| formula | symmetry | theory | result | experiment |
|---|---|---|---|---|
| CuAl | P2_12_12_1 | r2SCAN meta-GGA | shortest Cu–Al distance 2.47 Å | - |
| Cu6TiNbTe8 | P-4m2 | r²SCAN+rVV10 | electric field gradient V_zz at Ti 0.05 ×10²¹ V/m²; EFG asymmetry (Ti) 0.00; size of the Ti NMR quadrupolar coupling C_Q 0.326 MHz; highest-frequency Ti NQR line 0.070 MHz; electric field gradient V_zz at Nb 0.17 ×10²¹ V/m²; EFG asymmetry (Nb) 0.00 | - |
| Sr4SiP4 | P4_2/nmc | r²SCAN+rVV10 | electric field gradient V_zz at Sr -2.83 ×10²¹ V/m²; EFG asymmetry (Sr) 0.94; size of the Sr NMR quadrupolar coupling C_Q 20.9 MHz; highest-frequency Sr NQR line 3.21 MHz; electric field gradient V_zz at Si 0.26 ×10²¹ V/m²; EFG asymmetry (Si) 0.00 | - |
| Cr2MnC2 | Cmcm | r2SCAN meta-GGA | elastic stiffness constant C11 513 GPa; elastic stiffness constant C12 107 GPa; elastic stiffness constant C13 114 GPa; elastic stiffness constant C22 422 GPa; elastic stiffness constant C23 143 GPa; elastic stiffness constant C33 343 GPa | - |
| HfTaCo2Ir2Zn2 | P-4m2 | r2SCAN meta-GGA | size of the Co NMR quadrupolar coupling C_Q 6.80 MHz; highest-frequency Co NQR line 1.45 MHz | - |
| ordered Cd0.25Zn0.75O | P-4m2 | PBEsol+SOC | calculated minimum direct energy gap 0.160 eV | Cd0.25Zn0.75O (alloy, P63mc): band gap 2.46 eV (film, near-band-edge luminescence) |
| CaZrO3 | R-3c | r²SCAN shifted to the HSE06 gap | zero-frequency electronic refractive index 1.98; electronic part of the relative permittivity (ε_el) 3.92; refractive index n (λ = 589 nm) 2.02; long-wavelength birefringence 0.041; birefringence at 589 nm 0.043; Abbe number (ν_d) 38 | CaZrO3 (orthorhombic perovskite, Pnma): refractive index 2.06 (at 589 nm, greatest principal value) |
| C12H16N6Zn | Fddd | r²SCAN+rVV10 shifted to the HSE06 gap | direct-transition absorption onset at α = 1 × 10⁴ cm⁻¹ 4.14 eV; calculated absorption threshold measured from the band-gap energy 0.02 eV; direct-transition absorption onset at α = 10 × 10⁴ cm⁻¹ 4.37 eV; α_dir(589 nm) 0.00 per μm; ideal solar cell efficiency for a 0.5 μm thick absorber with direct absorption only 0.0 % | - |